{"formula": "GeOSe", "sg": "C2", "xc": "r2SCAN+rVV10", "magnitude of e²qQ/h at the O site [MHz]": 7.29, "maximum oxygen nuclear quadrupole resonance (NQR) frequency [MHz]": 2.10, "Se-site Vzz [×10²¹ V/m²]": -44.1, "selenium electric field gradient (EFG) asymmetry parameter": 0.40}
{"formula": "C28H28N2O8", "sg": "P-1", "xc": "r2SCAN+rVV10", "formation energy from the elements [eV atom⁻¹]": -0.27}
{"formula": "Ca3Al2O6", "sg": "I4/mmm", "xc": "a hybrid's calculation of manganese's light (HSE06 ΔSCF on r2SCAN+U's structure, scaled to measurement)", "emission energy Eem of Mn²⁺ [eV]": 1.596}
{"formula": "SrY2O4", "sg": "Cmcm", "case": "T = 600 K", "xc": "r2SCAN meta-GGA", "κL along a in a single 100 nm grain [W m-1 K-1]": 4.8, "b-axis κph within one 100 nm crystallite [W m-1 K-1]": 2.8, "lattice thermal conductivity along the c axis within a single 100 nm grain [W m-1 K-1]": 2.3}
{"formula": "rhombohedral AlF3", "case": "point defect Be_Al, defect formation energy minimized over growth conditions", "xc": "r2SCAN with HSE06 band edges", "remark": "further charges may be stable", "charge-state 0 formation energy (EF at the VB maximum) [eV]": 1.62, "charge-state -1 formation energy (EF at the VB maximum) [eV]": 5.35}
{"formula": "Cs2EuMgSb2", "sg": "P-4m2", "xc": "r2SCAN+rVV10", "nearest-neighbour bond length d(Eu–Sb) [Å]": 3.11, "nearest-neighbour bond length d(Mg–Sb) [Å]": 3.11, "nearest-neighbour bond length d(Cs–Sb) [Å]": 3.96}
{"formula": "InAlSb2", "sg": "R3m", "case": "Sb on Al's site, in the growth that favours it most", "xc": "r2SCAN+rVV10 with HSE06 band edges", "charge-state +2 formation energy (EF at the VB maximum) [eV]": 0.81, "charge-state +1 formation energy (EF at the VB maximum) [eV]": 0.93, "charge-state 0 formation energy (EF at the VB maximum) [eV]": 1.43, "charge-state -1 formation energy (EF at the VB maximum) [eV]": 2.70, "charge-state -2 formation energy (EF at the VB maximum) [eV]": 3.89, "charge-state -3 formation energy (EF at the VB maximum) [eV]": 5.39}
{"formula": "Tl4InBr5", "sg": "I4/m", "xc": "PET-MAD-S 1.6 (machine-learned potential)", "remark": "without LO-TO splitting", "highest-frequency Γ mode without LO–TO splitting [1/cm]": 81}